Calculated properties

scheelite-type hafnium germanate, +2.4% uniaxial deformation along [100]
functional: HSE06+BSE
binding energy of the lowest direct exciton: 0.416 eV
energy of the lowest bright exciton: 5.673 eV
refractive index at 589 nm with excitons: 2.116

magnesium metagermanate (P2_1/m), under uniaxial strain of +3% in the [010] direction, other dimensions fixed
functional: HSE06+BSE
binding energy of the lowest direct exciton: 0.716 eV
energy of the lowest bright exciton: 4.349 eV
refractive index at 589 nm with excitons: 1.815
experiment: unstrained MgGeO3 (phase not stated): refractive index 1.759 (at 589 nm, greatest principal value)

Hf2N2O (I4/mmm)
functional: HSE06+BSE
binding energy of the lowest direct exciton: 0.326 eV
energy of the lowest bright exciton: 3.015 eV
refractive index at 589 nm with excitons: 2.427

huanzalaite (magnesium tungstate), under uniaxial strain of -1.5% in the [010] direction, other dimensions fixed
functional: HSE06+BSE
binding energy of the lowest direct exciton: 1.153 eV
energy of the lowest bright exciton: 4.056 eV
refractive index at 589 nm with excitons: 2.199
experiment: unstrained MgWO4 (P2/c): refractive index 2.0478 (at 633 nm, middle principal value, prism coupler)

lithium hexafluorotantalate (Fm-3m)
functional: HSE06+BSE
binding energy of the lowest direct exciton: 3.999 eV
energy of the lowest bright exciton: 5.333 eV
refractive index at 589 nm with excitons: 1.504

Mg4TaNbO9 (P3c1)
functional: HSE06+BSE
binding energy of the lowest direct exciton: 1.363 eV
energy of the lowest bright exciton: 4.318 eV
refractive index at 589 nm with excitons: 1.990

sulfur dioxide (P1)
functional: HSE06+BSE
binding energy of the lowest direct exciton: 4.099 eV
energy of the lowest bright exciton: 3.430 eV

CrAgLiO4 (I-4)
functional: G0W0+BSE
binding energy of the lowest direct exciton: 1.397 eV
energy of the lowest bright exciton: 3.300 eV
onset of strong absorption (10 per μm): 3.355 eV
reflectance at 589 nm: 10.09 %
refractive index at 589 nm: 1.931